Computed values

crystal & space group & system & method & computed band gap [eV] & observed \\
\hline
IrPdGe & P4/nmm & +2% biaxial strain in the (100) plane, other dimensions held & DFT (r2SCAN) & 0.00 & - \\
CaSe$_3$Sr$_2$ & P$\bar{3}$m1, trigonal & - & DFT (PBEsol) & 1.95 & - \\
AsIn$_2$P & P$\bar{6}$m2, hexagonal & - & hybrid DFT (HSE06) & 0.00 & - \\
cubic barium calcium tungstate & - & - & hybrid DFT (HSE06) & 4.32 & Ba2CaWO6 (I4/m): optical gap = 3.6 eV (at room temperature, from the onset of optical absorption) \\
L21 Mn$_2$SiV & - & external pressure of 7.5 GPa & OFR2 & 0.00 & - \\
Nb$_{10}$Sn$_7$ & P$\bar{3}$1m, trigonal & - & DFT (r2SCAN) & 0.00 & - \\
TiO$_2$ (titanium dioxide) & C2/m, monoclinic & - & SOGGA11 & 2.58 & TiO2 (phase not stated): band gap = 3.0 eV (bulk) \\
Cl$_6$La$_2$Rb & C2/c, monoclinic & - & hybrid DFT (HSE06) & 0.00 & - \\